First-principles data

When LiTiIrSi in F-43m, no. 216 (temperature: 300) is calculated with r2SCAN, the lattice contribution to the c-axis thermal conductivity at 300 K from Boltzmann transport theory at the r2SCAN level is 20.37 W/m·K.
We ran r²SCAN+rVV10 on CdIn2SnP4 in P-42m (temperature: 300) and found that its lattice contribution to the c-axis thermal conductivity at 300 K from Boltzmann transport theory at the r2SCAN level is 26.98 W/m·K.
We ran r²SCAN+rVV10 on Cs2Cd3SnSe6 in C2/c, no. 15 (temperature: 300) and found that its lattice contribution to the c-axis thermal conductivity at 300 K from Boltzmann transport theory at the r2SCAN level is 0.26 W/m·K.
We ran r2SCAN on LiCu2TaS4 in P-42m, no. 111 (temperature: 300) and found that its lattice contribution to the c-axis thermal conductivity at 300 K from Boltzmann transport theory at the r2SCAN level is 2.00 W/m·K.
We ran r²SCAN+rVV10 on Cs2ZnGeTe4 in C2/c (temperature: 300) and found that its lattice contribution to the c-axis thermal conductivity at 300 K from Boltzmann transport theory at the r2SCAN level is 0.23 W/m·K.
When Sc2UO6 in P-31m, no. 162 (temperature: 300) is calculated with r2SCAN, the lattice contribution to the c-axis thermal conductivity at 300 K from Boltzmann transport theory at the r2SCAN level is 10.96 W/m·K.
We ran r²SCAN+rVV10 on Cs6InSb3 in P2_1/m, no. 11 (temperature: 300) and found that its lattice contribution to the c-axis thermal conductivity at 300 K from Boltzmann transport theory at the r2SCAN level is 0.30 W/m·K.
We ran r2SCAN on Cs4Hg3ZnGa4Te12 in C2/c, no. 15 (temperature: 300) and found that its lattice contribution to the c-axis thermal conductivity at 300 K from Boltzmann transport theory at the r2SCAN level is 0.19 W/m·K.
We ran r2SCAN on AlTaO4 in I41md (temperature: 300) and found that its lattice contribution to the c-axis thermal conductivity at 300 K from Boltzmann transport theory at the r2SCAN level is 10.62 W/m·K. In experiments on AlTaO4 (C2/m), the thermal conductivity is 3.9 W/(m K) (polycrystal, 94.5% dense, 298 K, laser flash with DSC heat capacity).
When RhSiSe in P2_1/c, no. 14 (temperature: 300, grain: 20) is calculated with r²SCAN+rVV10, the lattice contribution to the c-axis thermal conductivity at 300 K from Boltzmann transport theory at the r2SCAN level is 22.74 W/m·K.
When ZnGa2SiAs4 in I-42m, no. 121 (temperature: 300) is calculated with r2SCAN, the lattice contribution to the c-axis thermal conductivity at 300 K from Boltzmann transport theory at the r2SCAN level is 24.76 W/m·K.
When W2TeSeS2 in Pm (temperature: 300) is calculated with r²SCAN+rVV10, the lattice contribution to the c-axis thermal conductivity at 300 K from Boltzmann transport theory at the r2SCAN level is 4.37 W/m·K.